formula  space group  system  theory  remark  highest phonon wavenumber at q = 0 (without LO–TO splitting) [cm-1]  expt.
LiAgAl2Se4  #82  -  r²SCAN  without LO-TO splitting  368  -
RuPdZn2  #123  -  PET-OMAD-S (machine-learned potential)  without LO-TO splitting  255  -
CoPt2Ni9  #123  -  EAM (force field)  without LO-TO splitting  305  -
BaSr2S3  Immm  -  PBEsol  without LO-TO splitting  298  -
zinc-blende AlAs  F-43m  +0.75% biaxial strain in the (110) plane  r²SCAN  without LO-TO splitting  355  unstrained AlAs (zinc blende, F-43m): highest zone-centre phonon 363 cm⁻¹ (Raman)
SrTeF6  #12  -  PBEsol  without LO-TO splitting  554  -
PbSb2O6-type calcium metaantimonate  #162  -  r²SCAN  without LO-TO splitting  665  -
zinc-blende cobalt mononitride  -  -  HSE06  without LO-TO splitting  674  -